Calculated properties

formula; symmetry; theory; result; experiment
intermetallic Mn3Co; P-1, no. 2; DFT (r2SCAN); "C44 80.9 GPa; C55 45.9 GPa; C66 67.4 GPa; C14 12.8 GPa; C15 5.0 GPa; C16 -3.7 GPa"; -
NiPdRhS4; Imma; DFT (r2SCAN); "C11 158 GPa; C12 100 GPa; C13 103 GPa; C22 177 GPa; C23 104 GPa; C33 169 GPa"; -
Ca3YAu4; Im-3m; DFT (r2SCAN); "C11 95.0 GPa; C12 52.6 GPa; C44 27.3 GPa"; -
Mn3Ni12Si; P4/mmm; DFT (r2SCAN); "C11 277 GPa; C12 154 GPa; C13 161 GPa; C33 271 GPa; C44 145 GPa; C66 143 GPa"; -
BaCu2SnGe; P4/nmm; DFT (r2SCAN); "C11 114 GPa; C12 36.7 GPa; C13 49.8 GPa; C33 105 GPa; C44 46.1 GPa; C66 35.5 GPa"; -
BCeO5Si; P31, no. 144; r²SCAN+U; C15 1.6 GPa; -
intermetallic Ta3Nb2Mo2; R-3m, no. 166; DFT (r2SCAN); "C11 273 GPa; C12 182 GPa; C13 165 GPa; C33 326 GPa; C44 68.7 GPa; C14 -21.4 GPa"; -
La2CuSn4; Amm2; DFT (r2SCAN); "C11 123 GPa; C12 38.3 GPa; C13 46.0 GPa; C22 100 GPa; C23 46.1 GPa; C33 88.3 GPa"; -
MoNb2Se2Te4; R3m, no. 160; r²SCAN+rVV10; "C11 103 GPa; C12 33.7 GPa; C13 12.8 GPa; C33 42.6 GPa; C44 13.2 GPa; C14 0.9 GPa"; -
barium calcium telluride (Ba5CaTe6); C2/m, no. 12; r²SCAN+rVV10; "C11 57.9 GPa; C12 17.4 GPa; C13 25.0 GPa; C22 57.7 GPa; C23 24.9 GPa; C33 50.2 GPa"; -
intermetallic ScPdSn; P-62c, no. 190; DFT (r2SCAN); "C11 195 GPa; C12 83.2 GPa; C13 84.0 GPa; C33 143 GPa; C44 67.2 GPa"; -
intermetallic IrPt6Cu; I4/mmm, no. 139; DFT (r2SCAN); "C11 356 GPa; C12 240 GPa; C13 219 GPa; C33 350 GPa; C44 90.6 GPa; C66 141 GPa"; -
intermetallic Ca4Ag2Au; R-3m, no. 166; DFT (r2SCAN); "C11 45.3 GPa; C12 28.1 GPa; C13 26.8 GPa; C33 47.2 GPa; C44 13.7 GPa; C14 2.7 GPa"; -
vanadium sulfide (V3S5); P1, no. 1; DFT (r2SCAN); "C44 47.3 GPa; C55 61.6 GPa; C66 45.5 GPa; C14 5.6 GPa; C15 0.9 GPa; C16 3.0 GPa"; -
ordered YGa0.75Al0.25; Pmm2, no. 25; DFT (r2SCAN); "C11 122 GPa; C12 54.1 GPa; C13 34.6 GPa; C22 106 GPa; C23 43.0 GPa; C33 141 GPa"; -
intermetallic ReAl6; Cmcm, no. 63; DFT (r2SCAN); "C44 71.9 GPa; C55 66.4 GPa; C66 82.3 GPa"; -
rock salt europium(II) oxide; -; DFT (r2SCAN); "C11 217 GPa; C12 48.9 GPa; C44 55.5 GPa"; C11 192 GPa (78 K), C12 42.5 GPa (single crystal, 78 K, ultrasonic velocities), C44 54.2 GPa (78 K)
lithium nickel tungsten oxide (Li2NiW2O8); P-1, no. 2; r²SCAN+U; "C44 69.9 GPa; C55 71.3 GPa; C66 62.9 GPa; C14 -4.8 GPa; C15 23.8 GPa; C16 7.8 GPa"; -
bismuth copper sulfide (Bi5CuS8); C2, no. 5; DFT (r2SCAN); "C44 14.0 GPa; C55 25.1 GPa; C66 36.4 GPa; C15 -7.5 GPa; C25 -3.6 GPa; C35 -4.5 GPa"; -
Rb6InP3S14; C2/c; r²SCAN+rVV10; "C44 7.6 GPa; C55 13.6 GPa; C66 10.3 GPa; C15 3.9 GPa; C25 -1.0 GPa; C35 4.7 GPa"; -
intermetallic Mg3Zr2In3; Pmmm, no. 47; DFT (r2SCAN); "C44 58.5 GPa; C55 60.1 GPa; C66 62.8 GPa"; -
LaBi3Ti3O12; Pc; DFT (r2SCAN); "C44 61.1 GPa; C55 62.0 GPa; C66 68.1 GPa; C15 -8.9 GPa; C25 5.8 GPa; C35 -4.0 GPa"; -
Zr3Au2Zn4; C2/m; DFT (r2SCAN); "C11 194 GPa; C12 82.5 GPa; C13 98.3 GPa; C22 238 GPa; C23 87.7 GPa; C33 160 GPa"; -
tungsten manganese boride (W3MnB4); Pmm2, no. 25; DFT (r2SCAN); "C44 225 GPa; C55 207 GPa; C66 257 GPa"; -